Simulation summary

Compound & Space group & Case & experimental value & Theory & Result \\
\hline
α-Pt$_{2}$Si & - & biaxially strained by +3% in the (001) plane & - & r²SCAN & resistivity–mean free path product in the basal plane 8.010 10⁻¹⁶ Ω m²; bulk resistivity × MFP, c direction 16.54 10⁻¹⁶ Ω m²; strain energy E$_{s}$ 12.69 meV per atom; avg. in-plane stress (+ = tension) -0.423 GPa \\
yttrium titanium germanide YTiGe & #129 & - & a = 4.034, c = 7.6 Å (powder X-ray diffraction) & GGA-PBEsol & lattice parameter along the a axis 4.012 Å; cell parameter along the c axis 7.587 Å; density ρ 5.696 g/cm^3; average nearest-neighbor distance ⟨d$_{NN}$⟩ 2.795 Å \\
full-Heusler Ga$_{2}$IrLi & - & under 3 GPa & - & PET-OMAD-S (machine-learned potential) & Voigt–Reuss–Hill shear modulus 35.42 GPa; polycrystalline Young's modulus (Hill) 98.11 GPa; elastic tensor component C$_{11}$ 151.7 GPa; elastic tensor component C$_{12}$ 137.2 GPa; elastic tensor component C$_{44}$ 86.26 GPa; Poisson's ratio from the Hill-averaged bulk and shear moduli 0.385 \\
ordered Rb$_{0.5}$Na$_{0.5}$H & #166 & - & - & r²SCAN+rVV10 & formation energy per atom -0.23 eV atom⁻¹ \\